Simulation summary

| Compound | Symmetry | System | Method | Remark | Result | lab value |
|---|---|---|---|---|---|---|
| Ir3In7 | Im-3m | - | DFT (r2SCAN) | - | Bader partial charge averaged over Ir sites -1.28 e; Bader partial charge averaged over In sites 0.55 e | - |
| interface of GaAs with GaAs0.5625P0.25Sb0.1875 (substrate: GaAs(001)) | - | - | HSE06+SOC | - | ΔEc (GaAs0.5625P0.25Sb0.1875 relative to GaAs) 0.132 eV; ΔEv (GaAs relative to GaAs0.5625P0.25Sb0.1875) -0.168 eV; theoretical band gap of GaAs 1.304 eV; theoretical band gap of GaAs0.5625P0.25Sb0.1875 1.268 eV | - |
| Y2ScPd3 | P-3m1 | - | DFT (r2SCAN) | - | dNN(Sc–Pd) 2.85 Å; dNN(Y–Pd) 2.90 Å | - |
| BaAg2SiSe4 | I-42m | - | HSE06+SOC | - | ratio of a-axis electrical conductivity to relaxation time at 600 K without doping 2.2e-05 ×10¹⁸ per Ω m s; ratio of a-axis electrical conductivity to relaxation time at 900 K without doping 0.0020 ×10¹⁸ per Ω m s; undoped electrical conductivity over relaxation time along the c axis at 600 K 1.2e-05 ×10¹⁸ per Ω m s; undoped electrical conductivity over relaxation time along the c axis at 900 K 0.0011 ×10¹⁸ per Ω m s | - |
| Be2PdO3 | P42/mmc | temperature: 300 | DFT (r2SCAN) | - | r2SCAN BTE lattice thermal conductivity along c at 300 K 30.67 W/(m K) | - |
| Sc3IrGa3 | C2/m | - | DFT (r2SCAN) | - | abs. cross section per particle volume (small sphere in water, 400–700 nm) 18 μm²/μm³; abs. cross section per particle volume (small sphere in water, 700–1350 nm) 5.6 μm²/μm³ | - |
| CsMgSb | P4/nmm | at a temperature of 300 K | r²SCAN+rVV10 | - | 50% thermal conductivity accumulation frequency 35 1/cm; 90% thermal conductivity accumulation frequency 93 1/cm | - |
| melt-quenched amorphous Zn0.77Al0.23O1.11 | - | - | r²SCAN+rVV10 | a learned potential made the glass | mass density 4.886 g/cm3; modulus of elasticity in tension 97.096 GPa; mean number of nearest neighbours around a cation 4.186; average bond length d_avg 1.939 Å; ΔE_form -1.985 eV/atom | - |
| KCeAuSe3 | Cmcm | - | hybrid DFT (HSE06) | - | theoretical band-gap energy 1.37 eV | - |
| TmAuSn | F-43m | - | hybrid DFT (HSE06) | - | Seebeck coefficient S (undoped, DOS scattering, 300 K) 84 uV/K; Seebeck coefficient S (undoped, DOS scattering, 600 K) 44 uV/K; Seebeck coefficient S (undoped, DOS scattering, 900 K) 32 uV/K | - |
| Zn2SnO4 | Cmmm | electrons | HSE06+SOC | - | peak τ-scaled power factor σS²/τ at 300 K 2.0 ×10¹⁰ W/(m K² s); peak τ-scaled power factor σS²/τ at 600 K 5.6 ×10¹⁰ W/(m K² s); peak τ-scaled power factor σS²/τ at 900 K 10 ×10¹⁰ W/(m K² s) | - |
| cubic GeTe(110)/cubic InAs(110) | - | - | r²SCAN+rVV10 | - | work of separation 0.76 J m⁻²; d_min (film–substrate) 2.71 Å; interface dipole barrier 0.20 eV | - |
| Ta5Nb4Fe | P4/mmm | - | DFT (r2SCAN) | - | magnitude of ms(Fe) with SOC 1.94 μ_B | - |
| La3IrIn | P21/m | - | DFT (r2SCAN) | - | elastic constant C11 77.7 GPa; elastic constant C12 31.4 GPa; elastic constant C13 28.0 GPa; elastic constant C22 58.7 GPa; elastic constant C23 30.9 GPa; elastic constant C33 66.4 GPa | - |
| orthorhombic SrHfO3(010)/hexagonal WN(10-12) | - | - | r²SCAN+rVV10 | this method missed its lab check | bulk static dielectric constant of the film material along the film normal 29.0; high-frequency relative permittivity ε∞ of the film's bulk crystal along the interface normal 4.09 | - |
| CaCuFeGe2 | I-4m2 | - | PET-OMat-S (machine-learned potential) | not the ground state; without LO-TO splitting | highest-frequency Γ mode without LO–TO splitting 246 1/cm | - |
| C9H14N2O7 | P21 | - | r²SCAN+rVV10 | - | dNN(H–O) 0.97 Å; dNN(H–N) 1.05 Å; dNN(C–H) 1.08 Å; dNN(C–O) 1.25 Å; dNN(C–N) 1.31 Å; dNN(C–C) 1.36 Å | - |
| Mg5Zr | P-1 | - | DFT (r2SCAN) | - | Bader partial charge averaged over Mg sites 0.63 e; Bader partial charge averaged over Zr sites -3.06 e | - |
| La24LuIn7O48 | Cm | - | r²SCANh | - | theoretical band-gap energy 4.17 eV | - |
| Rb2ZrCl6 | R-3 | (11-20) biaxial strain, ε = +1.2% | PET-MAD-S 1.6+D3(BJ) (machine-learned potential) | - | cell volume per atom 29.0 Å³/atom | unstrained Rb2ZrCl6 (Fm-3m): volume 29.29 Å³/atom (diffraction) |
| Ca2AgZn2P3 | P63/mmc | - | DFT (r2SCAN) | - | mean Bader atomic volume of calcium 13.6 Å3; mean Bader atomic volume of silver 20.6 Å3; mean Bader atomic volume of zinc 14.8 Å3; mean Bader atomic volume of phosphorus 27.4 Å3 | - |
| Ti6RhSn2 | P-62m | - | DFT (r2SCAN) | - | elastic constant C11 202 GPa; elastic constant C12 110 GPa; elastic constant C13 90.8 GPa; elastic constant C33 173 GPa; elastic constant C44 82.1 GPa | - |
| amorphous Al84Y16 oxide | - | - | r²SCAN+rVV10 | a learned potential made the glass | mass density 3.599 g/cm3; modulus of elasticity in tension 148.306 GPa; mean number of nearest neighbours around a cation 4.842; average bond length d_avg 1.919 Å; ΔE_form -3.338 eV/atom | - |
| CsTlNpSe3 | P21/m | - | r²SCAN+rVV10 | - | Bader partial charge averaged over Cs sites 0.78 e; Bader partial charge averaged over Tl sites 0.48 e; Bader partial charge averaged over Np sites 1.90 e; Bader partial charge averaged over Se sites -1.05 e | - |
| Ba2Ni(OH)6 | P21/c | - | r²SCAN+U | - | antiferromagnetic ordering temperature 2.8 K; MFA critical temperature Tc 4.2 K; θCW -7.6 K; spin wave (SW) bandwidth WSW 1.5 meV; maximum magnon velocity 0.97 km/s; min. magnon speed 0.45 km/s | - |
| Ba2CuIn3 | Cm | - | DFT (r2SCAN) | - | magnetic moment per atom 0.06 μB per atom | - |
| Na3Mn3GeO8 | C2/m | - | r²SCAN+U | - | Bader partial charge averaged over Na sites 0.87 e; Bader partial charge averaged over Mn sites 1.79 e; Bader partial charge averaged over Ge sites 2.45 e; Bader partial charge averaged over O sites -1.31 e | - |
| Y3Zn2Ga4 | C2/m | - | DFT (r2SCAN) | - | Bader partial charge averaged over Y sites 1.62 e; Bader partial charge averaged over Zn sites -0.57 e; Bader partial charge averaged over Ga sites -0.93 e | - |
| cubic ErSb(100)/cubic TaC(100) | - | - | r²SCAN+rVV10 | - | work of separation 1.27 J m⁻²; d_min (film–substrate) 2.59 Å; work function of ErSb minus that of TaC 0.524 eV | - |
| YRu2 | P63/mmc | - | DFT (r2SCAN) | - | reflectance at 450 nm 61 %; reflectance at 550 nm 65 %; reflectance at 633 nm 66 %; reflectance at 650 nm 67 % | - |
| Ca3Al2Hf2SiO12 | I4122 | site: Ca2 | an estimate of Ce³⁺'s light (PBEsol ΔSCF and a learned potential's force constants, scaled to measurement) | - | estimated photon energy of 5d → 4f emission from trivalent cerium 2.76 eV | - |
| Ba2PtGa | R3m | - | r²SCAN+rVV10 | - | elastic constant C11 42.0 GPa; elastic constant C12 25.3 GPa; elastic constant C13 3.0 GPa; elastic constant C33 20.2 GPa; elastic constant C44 1.5 GPa; elastic constant C14 0.6 GPa | - |